DFT results

Ag2CdSiS4 [Pmn21] by DFT (r2SCAN) → bulk elastic modulus 61 GPa
orthorhombic V<sub>12</sub>CrGa<sub>3</sub> [Pmmm] by DFT (r2SCAN) → bulk elastic modulus 172 GPa
Mg6In2Ga [P-62m] by DFT (r2SCAN) → bulk elastic modulus 48 GPa
tetragonal TiNi<sub>5</sub>Al<sub>4</sub> [P4/mmm] by DFT (r2SCAN) → bulk elastic modulus 175 GPa
Ti4PdBi2 [I4/mcm] by DFT (r2SCAN) → bulk elastic modulus 84 GPa
monoclinic ordered Al<sub>0.25</sub>Ga<sub>0.75</sub>Te<sub>0.25</sub>Se<sub>0.5</sub>S<sub>0.25</sub> [Pm] by PET-MAD-S 1.6+D3(BJ) (machine-learned potential) → bulk elastic modulus 32 GPa
tetragonal LaPt<sub>2</sub>GeSi [P4/nmm] by DFT (r2SCAN) → bulk elastic modulus 145 GPa
NaCl-type cadmium(II) sulfide by DFT (r2SCAN) → bulk elastic modulus 82 GPa [measured: CdS (P63mc): bulk modulus = 62 GPa]
tetragonal MnFe<sub>2</sub>PdPt<sub>2</sub> [P4mm] by DFT-PBEsol (remark: not the ground state) → bulk elastic modulus 204 GPa
zinc-blende SiGe [F-43m], at 1.5 GPa by DFT-PBEsol → bulk elastic modulus 88 GPa
rhombohedral CaTiO<sub>2</sub> [R-3m] by r²SCAN+U → bulk elastic modulus 138 GPa
tetragonal La<sub>4</sub>AsTe<sub>7</sub> [P-4m2] by r²SCAN+rVV10 → bulk elastic modulus 61 GPa